{"formula": "C4H4ILiO5", "sg": "P21/c", "xc": "r2SCAN+rVV10", "ΔEf [eV per atom]": -0.88}
{"formula": "La2SnS5", "sg": "Pbam", "xc": "r2SCAN+SOC", "remark": "The undoped crystal's own electrons and holes change the coefficient by 10 μV/K or more up to 10¹⁸ per cm³ at 300 K, up to 10¹⁹ at 600 K and up to 10²⁰ at 900 K, and the second set's often at heavier doping and lower temperature too. Those values, of which some even have their sign reversed, hang on the gap, and on giving electrons and holes the same relaxation time. r2SCAN usually makes a gap too narrow. HSE06 gives these bands a gap of 0.60 eV", "ratio of c-axis electrical conductivity to relaxation time at 300 K without doping [×10¹⁸ per Ω m s]": 0.028, "ratio of c-axis electrical conductivity to relaxation time at 600 K without doping [×10¹⁸ per Ω m s]": 0.56, "ratio of c-axis electrical conductivity to relaxation time at 900 K without doping [×10¹⁸ per Ω m s]": 2.0}
{"formula": "Tl2Cu2ZrS4", "sg": "C2/m", "xc": "DFT-HSE06", "calculated band gap [eV]": 1.06}
{"formula": "Hf3Te2", "sg": "I4/mmm", "xc": "rVV10", "volume [Å^3/atom]": 25.7}
{"formula": "Hf5RuRh4", "sg": "P4/mmm", "xc": "DFT-r2SCAN", "plasma energy ħω_p [eV]": 5.56, "√⟨v_F²⟩ [×10⁵ m/s]": 5.07, "resistivity–mean free path product (ρλ) [×10⁻¹⁶ Ω m²]": 8.52, "minimum plasma energy ħω_p [eV]": 5.20, "ħω_p (max) [eV]": 5.74, "best-axis ρλ [×10⁻¹⁶ Ω m²]": 8.03}
{"formula": "MnSnVO6", "sg": "P21/c", "xc": "r2SCAN+U+rVV10", "theoretical density [g/cc]": 5.51, "formation energy ΔEcp relative to the most competing phases [meV per atom]": 57}
{"formula": "InAl2PAs2", "sg": "Immm", "case": "constrained to the GaAl2PAs2 lattice", "xc": "DFT-PBEsol", "lowest q = 0 optical phonon frequency ν_opt (minus sign if imaginary) [cm⁻¹]": 83.67}
{"formula": "CrON", "sg": "C2/m", "xc": "DFT-r2SCAN", "average on-site force constant of Cr [N/m]": 360, "average on-site force constant of O [N/m]": 233, "average on-site force constant of N [N/m]": 400}
{"formula": "CrB-type YbSi", "xc": "DFT-r2SCAN", "volume-normalised absorption cross-section of a small spherical particle in water over 400–700 nm [μm²/μm³]": 14, "volume-normalised absorption cross-section of a small spherical particle in water over 700–1350 nm [μm²/μm³]": 9.0}
{"formula": "wurtzite-stannite Cu2HgGeS4", "case": "Bi_Ge, 1 out of 4", "observed": "undoped Cu2HgGeS4 (high-temperature orthorhombic, Pmn21): band gap = 1.6 eV", "xc": "r2SCAN+SOC", "calculated maximum gap around the Fermi energy [eV]": 0.551, "calculated energy gap between occupied and unoccupied states [eV]": 0.000}
{"formula": "La3Zn3Sn2", "sg": "Cmcm", "xc": "DFT-r2SCAN", "per-atom electron population of the occupied Sn(5s) states": 1.4, "EF-referenced center of mass of the occupied Sn 5s partial DOS [eV]": -7.40, "per-atom electron population of the occupied Sn(5p) states": 3.4, "EF-referenced center of mass of the occupied Sn 5p partial DOS [eV]": -2.01}
{"formula": "K2ThGeSeS3", "sg": "Pm", "xc": "DFT-r2SCAN", "volume [Å^3/atom]": 27.6}
{"formula": "Yb2Te4O11", "sg": "C2/c", "xc": "DFT-r2SCAN", "modulus of rigidity [GPa]": 42.3, "tensile modulus [GPa]": 104, "Poisson's ratio": 0.23, "theoretical density [g/cc]": 7.09, "bulk modulus −V(∂P/∂V) [GPa]": 57.7, "universal anisotropy": 1.1}
{"formula": "Mn2TiSe6", "sg": "C2/m", "xc": "r2SCAN+rVV10", "elastic tensor component C46 [GPa]": 15.6}
{"formula": "amorphous Ta55Al25La13Si7 oxide", "xc": "r2SCAN+rVV10", "remark": "a learned potential made the glass; this method failed its lab check; its conductivities tend to be low", "harmonic (Allen-Feldman) thermal conductivity at 600 K [W m-1 K-1]": 0.834}
{"formula": "C25H34O3", "sg": "P1", "xc": "r2SCAN+SOC", "magnitude of the valence-band spin splitting [meV]": 0.00, "conduction-band spin splitting Δc [meV]": 0.00}
{"formula": "Mg3HgO4", "sg": "Cmmm", "xc": "DFT-r2SCAN", "hydrostatic pressure coefficient of the energy gap [meV/GPa]": 17.9, "calculated band gap volume deformation potential [eV]": -2.75, "calculated dE_g^dir/d ln V [eV]": -4.02, "bulk modulus −V(∂P/∂V) [GPa]": 154}
{"formula": "Ir3CuAl3", "sg": "R3m", "case": "(10-10) plane strained biaxially by -3.6%", "xc": "MACE-MPA-0 (machine-learned potential)", "volume [Å^3/atom]": 13.8}
{"formula": "WN(0001)/Nb3Te(111) interface", "xc": "r2SCAN+rVV10", "work per unit area to separate the interface into two free surfaces [J/m2]": 5.34, "shortest distance across the interface [Å]": 2.66, "work function of WN minus that of Nb3Te [eV]": 1.70}
{"formula": "La4ZrN4", "sg": "R-3m", "xc": "r2SCAN+rVV10", "CIE L*": 51, "colour parameter a*": 24, "yellowness (b*)": -8, "metric chroma C*ab": 25}
{"formula": "Rb2SbF5", "sg": "Cmcm", "xc": "DFT-r2SCAN", "modulus of rigidity [GPa]": 13, "tensile modulus [GPa]": 34}
{"formula": "luzonite (Cu3AsS4)", "xc": "DFT-r2SCAN", "compression modulus [GPa]": 82}
{"formula": "BaCuN", "sg": "C2/c", "observed": "volume = 20.67 Å³/atom (diffraction)", "xc": "DFT-r2SCAN", "volume [Å^3/atom]": 20.6}
{"formula": "SrCu2GeSe4", "sg": "I222", "xc": "DFT-HSE06", "calculated band gap [eV]": 0.60}
{"formula": "Na3NpTi2Te6", "sg": "C2/m", "xc": "DFT-HSE06", "calculated minimum direct band gap [eV]": 1.21}
{"formula": "TiCu2Al", "sg": "Fm-3m", "case": "(001) plane strained biaxially by -0.8%", "xc": "PET-OMat-S (machine-learned potential)", "lowest q = 0 optical phonon frequency ν_opt (minus sign if imaginary) [cm⁻¹]": 141.9}
{"formula": "β-cesium tin iodide", "xc": "DFT-r2SCAN", "band gap Eg neglecting spin-orbit coupling (r2SCAN) [eV]": 0.49}
{"formula": "ScHf3", "sg": "P63/mmc", "case": "(21-30) surface", "xc": "DFT-r2SCAN", "surface energy per unit area [J/m2]": 1.92}
{"formula": "BaSr2AsN", "sg": "P4/mmm", "case": "conduction electrons", "xc": "HSE06+SOC", "thermoelectric power at 600 K and a carrier density of 1e+18 cm⁻³ [μV/K]": -417, "thermoelectric power at 600 K and a carrier density of 1e+19 cm⁻³ [μV/K]": -248, "thermoelectric power at 600 K and a carrier density of 1e+20 cm⁻³ [μV/K]": -112}
{"formula": "amorphous Si0.87B0.13Ox", "xc": "r2SCAN+rVV10", "remark": "a learned potential made the glass", "density (d) [g/cc]": 2.155, "tensile modulus [GPa]": 61.120, "average coordination number of the cations": 3.862, "average bond length d_avg [Å]": 1.595, "formation energy E_f [eV per atom]": -2.921}
{"formula": "NpCmPo6", "sg": "Amm2", "xc": "r2SCAN+rVV10", "electronic density of states N(EF) with SO coupling [per eV per atom]": 0.34}
{"formula": "K2CaCl4", "sg": "Pbam", "xc": "r2SCAN+rVV10", "electron effective mass for density of states calculations [m_0]": 0.53, "Nc at 300 K [cm^-3]": 9.7e+18, "ΔE to next CB [eV]": 0.42, "hole effective mass mh* [m_0]": 3.2, "DOS effective mass m*_DOS (holes) [m_0]": 3.0, "Nv at 300 K [cm^-3]": 1.3e+20}